Calculated properties

compound & space group & case & method & remark & result & observed \\
\hline
LaRhPF & P4/nmm, no. 129 & - & r²SCAN & - & EFG tensor eigenvalue V$_{zz}$ for La -5.05 ×10²¹ V/m²; asymmetry parameter of the electric field gradient at La 0.00; La quadrupolar coupling constant C$_Q$ (absolute value) 25.1 MHz; highest nuclear quadrupole resonance frequency of lanthanum 5.39 MHz; EFG tensor eigenvalue V$_{zz}$ for Rh -2.48 ×10²¹ V/m²; asymmetry parameter of the electric field gradient at Rh 0.00 & - \\
Ir$_2$NiCuAl$_6$ & Amm2, no. 38 & - & r²SCAN & - & longest Ni–neighbour distance in the first coordination sphere 3.117 Å & - \\
KAmBr$_3$ & Cmcm, no. 63 & - & r²SCAN+rVV10 & - & spontaneous magnetization 0.48 T & - \\
Ti$_2$W$_2$C$_3$ & C2/m, no. 12 & - & r²SCAN & - & mean atoms-in-molecules (AIM) charge on Ti 1.66 e; mean atoms-in-molecules (AIM) charge on W 1.00 e; mean atoms-in-molecules (AIM) charge on C -1.77 e & - \\
Na$_2$AgCuF$_8$ & P$\bar{1}$, no. 2 & - & r²SCAN & - & E_above_hull 37 meV per atom; atomisation energy per atom 3.31 eV per atom; crystallographic density D$_x$ 3.73 g/cc & - \\
Ga$_4$AsP$_3$ & P$\bar{4}$3m, no. 215 & Ga vacancy defect, in the growth that favours it most & r²SCAN with HSE06 band edges & further charges may be stable & ΔE$_f$(q = +3) with the Fermi energy at the VBM 2.10 eV; ΔE$_f$(q = +2) with the Fermi energy at the VBM 2.58 eV; ΔE$_f$(q = +1) with the Fermi energy at the VBM 2.62 eV; ΔE$_f$(q = 0) with the Fermi energy at the VBM 3.77 eV; ΔE$_f$(q = -1) with the Fermi energy at the VBM 4.20 eV; ΔE$_f$(q = -2) with the Fermi energy at the VBM 4.93 eV & - \\
CdZnTe$_2$ & Cm, no. 8 & - & HSE06 & - & crystallographic density D$_x$ 5.612 g/cc; average nearest-neighbor distance 2.707 Å; a-axis lattice constant 14.87 Å; lattice parameter b 4.478 Å; lattice parameter c 7.808 Å; lattice angle β of the conventional cell 99.79 ° & - \\
AgBi$_4$F$_{13}$ & I$\bar{4}$, no. 82 & - & r²SCAN & - & highest lattice vibrational frequency 458 cm-1; highest LO phonon frequency at Γ 458 cm-1; average phonon frequency ⟨ω⟩ 211 cm-1; Debye temperature from the mean phonon frequency 406 K; largest phonon DOS gap 9 cm-1; zero-point energy correction 39.3 meV per atom & - \\
MgRh$_2$ & P6$_3$/mmc, no. 194 & - & r²SCAN & - & occupation n_4d per Rh atom 8.4; barycentre of the filled part of the Rh 4d band referenced to the Fermi energy -2.70 eV & - \\
Sr3Si2B6O16 & P-1 & - & r²SCAN & - & m$_e$* (DOS) 0.54 m₀; effective density of states for electrons at room temperature 9.8e+18 cm^-3; CB1–CB2 separation 0.42 eV; effective mass of a hole (m*$_h$) 8.8 m₀; m*$_{DOS}$,h 11 m₀; N$_V$ (300 K) 9.5e+20 cm^-3 & - \\
Ca$_4$MgAl$_2$Si$_3$O$_{14}$ & P1, no. 1 & - & r²SCAN & - & Fröhlich coupling constant α for electrons 3.01; binding energy of the electron polaron 173 meV; electron-polaron mass m$_{pol}$ 0.91 m₀; valence-band Fröhlich constant 13.3; ⟨ħω_LO⟩ 55 meV & - \\
Ge$_2$NbO$_6$ & C2/c, no. 15 & - & r²SCAN & - & E$_f$ -2.13 eV per atom & - \\
KC$_6$OF$_5$·2H$_2$O & C2/c, no. 15 & - & r²SCAN+rVV10 & - & hole eff. mass (4° from bc-plane normal) 1.8 m₀; b-axis hole mass m$_h$,b 8.2 m₀ & - \\
Na$_2$Mg(SeO$_4$)$_2$·2H$_2$O & P$\bar{1}$, no. 2 & - & HSE06 & - & calculated direct band gap 5.97 eV; calculated SOC-corrected band gap 5.91 eV & - \\
LaAg$_{16}$Ga$_8$Al$_7$Se$_{32}$ & P$\bar{4}$, no. 81 & - & r²SCAN & - & total magnetic moment per atom 0.00 Bohr magnetons per atom & - \\
C$_4$H$_{12}$Cu$_3$Mo$_2$N$_2$O$_{10}$ & P$\bar{1}$, no. 2 & - & r²SCAN+U+rVV10 & - & E_above_hull 199 meV per atom; crystallographic density D$_x$ 3.58 g/cc & - \\
InAl$_3$BAs$_5$(11$\bar{2}$0) surface & R3m, no. 160 & 3.9 Å film & HSE06 & - & conduction band minimum below the vacuum level 3.60 eV & - \\
Sr$_3$ZnSb$_2$O$_9$ & P$\bar{3}$m1, no. 164 & - & r²SCAN & has imaginary modes; without LO-TO splitting & ω$_{max}$(Γ) 796 cm-1 & - \\
LiCu3TiS4 & P-43m & - & HISS & - & bulk modulus B$_0$ 50 GPa & - \\
cesium uranate & I4/mmm, no. 139 & - & HSE06 & - & calculated direct band gap 3.89 eV; crystallographic density D$_x$ 6.43 g/cc; energy relative to the most stable decomposition products -78 meV per atom & density = 6.59 g/cm³ (ceramic, 298 K, theoretical density from X-ray lattice parameters, spark plasma sintered sample, powder XRD) \\
NiCl$_2$F$_2$ & P4/mbm, no. 127 & - & HSE06 & - & magnitude of the largest Ni magnetic moment within atomic spheres 1.72 μB & - \\
CsNaThO$_3$ & P2$_1$/m, no. 11 & - & r²SCAN & - & EFG tensor eigenvalue V$_{zz}$ for Cs -21.7 ×10²¹ V/m²; asymmetry parameter of the electric field gradient at Cs 0.02; Cs quadrupolar coupling constant C$_Q$ (absolute value) 1.80 MHz; highest nuclear quadrupole resonance frequency of cesium 0.385 MHz; EFG tensor eigenvalue V$_{zz}$ for Na -2.10 ×10²¹ V/m²; asymmetry parameter of the electric field gradient at Na 0.57 & - \\
Nd$_2$EuS$_4$ & I$\bar{4}$2d, no. 122 & - & HSE06 & 4f levels left out & calculated SOC-corrected band gap 1.39 eV & - \\
PrNi$_3$In$_6$ & Pmmn, no. 59 & - & r²SCAN & - & Re(ε) at 633 nm 1.5; imaginary part of the relative permittivity at 633 nm 23 & - \\
ZnBe2Te3 & Imm2 & (010) surface & r²SCAN & - & surface ionization potential (IP) 5.49 eV & - \\
NaGdP4O12 & P21/c & - & HSE06 & - & calculated direct band gap 7.67 eV & - \\
RhP3 & Im-3 & - & r²SCAN & - & pressure dependence ∂ν$_i$/∂P of the highest-frequency vibration 3.6 cm-1/GPa; Grüneisen parameter of the highest-frequency mode 1.23; minimum mode Grüneisen parameter for frequencies at or above 50 cm-1 -0.06; bulk modulus B 162 GPa & - \\
Ba$_2$ScInSe$_5$ & Cmc2$_1$, no. 36 & - & r²SCAN+rVV10 & - & E_above_hull 2 meV per atom; atomisation energy per atom 4.62 eV per atom; crystallographic density D$_x$ 5.33 g/cc & - \\
La$_2$IrTe & R3m, no. 160 & - & r²SCAN+rVV10 & - & La 5d projected DOS at the Fermi level (states/eV per La atom) 0.97; La 4f projected DOS at the Fermi level (states/eV per La atom) 0.078; Ir 5d projected DOS at the Fermi level (states/eV per Ir atom) 0.14; Te 5s projected DOS at the Fermi level (states/eV per Te atom) 0.033; Te 5p projected DOS at the Fermi level (states/eV per Te atom) 0.21 & - \\
Ni$_2$Pd$_5$(001) surface & I4/mmm, no. 139 & Pd-terminated, with Pd, Pd and Ni beneath and, on the other side, Pd-terminated, with Pd and Ni beneath & r²SCAN & - & mean E$_{surf}$ 1.73 J/m^2; mean tensile surface stress averaged over in-plane directions 2.3 N/m & - \\
NiSnF$_6$ & R$\bar{3}$, no. 148 & -1% uniaxial strain along [0001] & r²SCAN-L & - & average volume per atom 12.7 Å³ per atom & unstrained NiSnF6 (R-3): volume = 13.18 Å³/atom (diffraction) \\
silver gallium sulfide (101) [I$\bar{4}$2d]/strontium titanate (110) [Pm$\bar{3}$m] heterojunction & - & - & r²SCAN+rVV10 with HSE06 band edges & - & ΔE$_v$ (AgGaS$_2$ relative to SrTiO$_3$) 1.46 eV; ΔE$_c$ (AgGaS$_2$ relative to SrTiO$_3$) 0.393 eV & - \\